First-principles data

C6H14N2 (P21/c); r²SCAN+rVV10; average Bader volume per C atom 7.9 Å³; average Bader volume per H atom 6.7 Å³; average Bader volume per N atom 11.3 Å³
Cs2Li3I5 (C2/m), at 6 GPa; DFT-r2SCAN; lowest optical phonon frequency at Γ (imaginary shown as negative) 45.48 cm⁻¹; mean electronic dielectric constant ε∞ 3.707; polarization-averaged long-wavelength refractive index 1.925
Cu2HgSnSe2S2 (C2); HSE06 with spin-orbit coupling; single-axis share of the spin texture at the conduction band minimum in HSE06 68 %; HSE06 spin splitting at the conduction band minimum 1 meV; HSE06+SOC band gap 0.41 eV; uniaxial share of the spin texture around the valence band maximum, calculated with HSE06 99 %; HSE06 spin-splitting energy ΔE at the VBM 27 meV; ΔSO (HSE06+SOC) 0.106 eV
MnRh6Ga (P4/mmm); DFT-r2SCAN; bulk resistivity times mean free path along the axis where the product is largest 13.0 ×10⁻¹⁶ Ω m²
Sr2RuGa2 (C2/m); DFT-r2SCAN; principal EFG component Vzz at the Ru site -3.06 ×10²¹ V/m²; electric field gradient asymmetry η at the ruthenium nucleus 0.06; Ru quadrupolar coupling magnitude 34.1 MHz; position of the highest-frequency peak in the ruthenium NQR spectrum 10.2 MHz
Sr2(CN2)F2 (P-3m1), at T = 600 K; DFT-r2SCAN; grain-interior phonon thermal conductivity parallel to a at 100 nm grain size 2.0 W m-1 K-1; lattice contribution to the thermal conductivity along b within one grain of size 100 nm 2.0 W m-1 K-1; grain-interior phonon thermal conductivity parallel to c at 100 nm grain size 1.5 W m-1 K-1
W3P (I-42m); DFT-r2SCAN; reflectivity (450 nm) 58 %; reflectivity (550 nm) 57 %; reflectivity (633 nm) 62 %; reflectivity (650 nm) 63 %
iridium (Ir); DFT-r2SCAN; ħω_p (intraband, unscreened) 10.80 eV; plasmonic figure of merit −ε′/ε″ at 633 nm 0.58; total solar absorptance of an opaque surface 20 %; luminous transmittance of a 10 nm thick film 10 %; average interband dielectric loss factor ε″ over the 800–2500 nm band 42
GdCo3B2 (P6/mmm); DFT-HSE06; volume 10.8 Å3/atom; vs experimental value: volume = 11.29 Å³/atom (diffraction)
Mo3O5 (C2/c); r²SCAN+U; volume 12.2 Å3/atom
HfZrIn (I4mm); DFT-r2SCAN; product of resistivity and electron mean free path in the ab plane 8.779 10⁻¹⁶ Ω m²; (ρλ)_c 18.38 10⁻¹⁶ Ω m²
Ca3Pt (Cmcm); r²SCAN+rVV10; Fermi-level DOS projected onto Ca 3d orbitals (per eV per Ca atom) 0.32; Fermi-level DOS projected onto Pt 5d orbitals (per eV per Pt atom) 0.066
imiterite (Ag2HgS2) (P21/c), (010) surface, 3.9 Å film; PBEsol+D3(BJ) (remark: doubtful: it includes the strain energy of another functional's geometry); surface energy 0.97 J m⁻²
RbCsI2O6 (Pm); optB86b-vdW; volume 18.9 Å3/atom
La6RuRh2Pt (R3); DFT-r2SCAN; ωp 2.37 eV; vF,rms 3.68 ×10⁵ m/s; electrical resistivity times electron MFP 34.2 ×10⁻¹⁶ Ω m²; plasma frequency along the direction where it is lowest 2.25 eV; maximum plasma frequency 2.61 eV; resistivity–mean free path product along the best axis 28.6 ×10⁻¹⁶ Ω m²
Pd3Ga (I4/mcm); DFT-r2SCAN; ωp 4.41 eV; vF,rms 4.68 ×10⁵ m/s; electrical resistivity times electron MFP 12.9 ×10⁻¹⁶ Ω m²; plasma frequency along the direction where it is lowest 4.31 eV; maximum plasma frequency 4.45 eV; resistivity–mean free path product along the best axis 12.3 ×10⁻¹⁶ Ω m²